## RbLiPtBr6 in P312
HSE results
computed minimum direct band gap: 2.82 eV
bandgap calculated with spin–orbit coupling (SOC): 2.69 eV
computed min. direct gap (incl. SOC): 2.71 eV

## Nb3Se5Cl7 in P21/m, on the r2SCAN+rVV10 structure
r2SCAN0 results
computed minimum direct band gap: 2.95 eV
measured: band gap = 1.49 eV (monoclinic, 300 K)

## rhombohedral TmAgO₂ in #166
HSE results
remark: 4f levels left out
computed minimum direct band gap: 4.36 eV

## panichiite ((NH₄)₂SnCl₆)
r2SCAN+rVV10 results
computed minimum direct band gap: 2.78 eV
bandgap calculated with spin–orbit coupling (SOC): 2.77 eV

## rhombohedral RbTbIn₂I₆ in #146
r2SCAN+rVV10 results
remark: 4f levels left out
computed minimum direct band gap: 2.72 eV

## monoclinic BaCeBS₄ in #11
HSE results
computed minimum direct band gap: 3.27 eV

## cubic LuInF₆ in #225
r²SCAN results
computed minimum direct band gap: 5.84 eV

## triclinic Zn₂FeTeO₆ in #1
HSE results
computed minimum direct band gap: 1.30 eV
bandgap calculated with spin–orbit coupling (SOC): 1.30 eV

## monoclinic K₃TlLa₂O₆ in #12
r²SCAN results
computed minimum direct band gap: 2.40 eV
bandgap calculated with spin–orbit coupling (SOC): 2.32 eV

## trigonal LiCeZnAs₂ in #156
HSE results
computed minimum direct band gap: 1.30 eV

## half-Heusler ZrPtSn
HSE results
computed minimum direct band gap: 2.15 eV

## Na3VS4 in P-421c
r²SCAN results
computed minimum direct band gap: 1.82 eV
measured: optical gap = 2.1 eV (roughly, at an unstated temperature, by diffuse reflectance, on a powder)

## chalcopyrite AgAlSe₂ in #122, on the r2SCAN structure
B3LYP results
computed minimum direct band gap: 2.62 eV
measured: band gap = 2.55 eV (chalcopyrite)

## rhombohedral Ga₃O₃N in #166
HSE results
computed minimum direct band gap: 3.47 eV
bandgap calculated with spin–orbit coupling (SOC): 3.47 eV

## Zn7Be5Si6O24 in P1
HSE results
computed minimum direct band gap: 5.65 eV
energy relative to competing phases: 37 meV/atom

## orthorhombic C₃H₇MnNO₆ in #33
HSE results
computed minimum direct band gap: 4.93 eV